Computed values

Formula, Space group, Method, Unit-cell parameter a [angstrom], Lattice parameter b [angstrom], Lattice parameter c [angstrom], Lattice parameter β [deg], measured
yttrium(III) chloride, C2/m, DFT-PBEsol, 6.878, 11.881, 6.737, 109.16, "a = 6.92, b = 11.94, c = 6.44 Å (diffraction, on the paper's own axes)"